Simulation summary

NbMo2CN2 (P-6m2) was studied in DFT (PBE), where its V/N equals 10.5 Å^3/atom.
tetragonal SrC2 (I4/mmm) was studied in r2SCAN meta-GGA, where its computed minimum vertical band gap equals 2.795 eV.
Within r2SCAN meta-GGA, MnIr2Al4 (I41/amd) is found to have a V/N of 14.9 Å^3/atom.
Within r2SCANh, Ga3AlO6 (R3) is found to have a computed widest gap in the density of states around E_F of 5.113 eV and a computed electronic gap between occupied and empty levels of 5.113 eV. In the lab, Al0.5Ga1.5O3 (alloy, monoclinic beta, C2/m) shows a band gap of 5.15 eV (film, XPS energy loss onset).
manganese aluminum boride MAB phase (Cmmm) was studied in revPBE, where its density of states within about 0.2 eV of the Fermi energy equals 0.498 states/eV per atom, its degree of spin polarisation around E_F equals 35.74 % and its maximum local spin moment equals 0.426 μB. When Mn2AlB2 (Cmmm) is measured, the ordered moment is 0.71 μB (for Mn, 1.6 K, neutron powder diffraction).
Within DFT (PBE), InAlP2 (P3m1) (using the GaAlP2 cell parameters) is found to have a directional harmonic mean hole mass ⟨1/m_h*⟩⁻¹ of 0.346 m_0.
Within GW (G₀W₀@PBE), GaBP2 (P-4m2) is found to have a computed band gap of 1.10 eV.
Within DD-r2SCANH with spin-orbit coupling, RbBa2Nb3O10 (P1) is found to have an excess of the smallest direct bandgap over the fundamental bandgap at the DD-r2SCANH level of 0.44 eV.
Within optB86b-vdW, LiOH·H2O (C2/m) is found to have a crystallographic density D_x of 1.53 g/cm³ and an energy relative to competing phases of -23 meV atom⁻¹. In experiments on LiOH·H2O (C2/m), the density is 1510 kg/m³, or 1.51 g/cm³ (monoclinic, 298 K).
RbZn2ScS4 (P-3m1) was studied in r2SCAN meta-GGA, where its magnetization M equals 0.00 μ_B/atom.
Within DFT-LDA, Ga3AlSb4 (P-43m) is found to have a V/N of 27.8 Å^3/atom.
Within PET-OMAD-S (machine-learned potential), GaAlP2 (P-4m2) ((110)-plane biaxial strain: +2.4%) is found to have a V/N of 20.8 Å^3/atom.
half-Heusler lithium zinc arsenide was studied in TPSS, where its computed minimum vertical band gap equals 0.764 eV. Experimentally, it has a band gap of 1.5 eV (direct).
Within r2SCAN meta-GGA, CrSiB (Cmcm) (non-spin-polarized) is found to have a modulus of elasticity in shear of 173 GPa and a Young modulus of 424 GPa.
Within r2SCAN meta-GGA, YMnFeSi2 (I-4m2) is found to have a crystallographic density D_x of 5.34 g/cm³, an energy relative to competing phases of 0 meV atom⁻¹, a cohesive energy of the solid of 4.88 eV/atom and a D(E_F) of 0.21 per eV per atom.
Within DFT-LDA, L12 HfAl3 (Pm-3m) is found to have a polycrystalline P-wave velocity of 5.671 km/s, a v_t (polycrystal) of 3.309 km/s and a Debye characteristic temperature from elastic data of 431.0 K.
Within DFT (PBE), sulvanite-type copper niobium selenide is found to have an electron effective mass of 1.09 m_0.
Within linear response in r2SCAN, ScMo2B4 (Immm) is found to have a λ_ep (r2SCAN) of 0.41.
BaMnZnP2 (P4/nmm) was studied in r2SCAN linear response, where its linear-response Curie–Weiss temperature Θ_CW equals -2990 K.
Within r2SCAN meta-GGA, Zr3Tc3Si2B (P-62m) is found to have a formation enthalpy of -0.81 eV/atom.
Within HSE06@PBE, NaLiTaNbO6 (C2) ((100)-plane biaxial strain: -2%) is found to have a computed band gap of 5.86 eV.
Pt2Xe3F14 (P1) was studied in r2SCAN+D4, where its lattice energy equals 171.7 kJ/mol.
Within r2SCAN+rVV10, NaLiSnTe2 (P4/nmm) is found to have a formation enthalpy of -0.78 eV/atom.
Within r2SCAN+D4, (SOF3)(BF4) (R3m) is found to have a V/N of 12.6 Å^3/atom.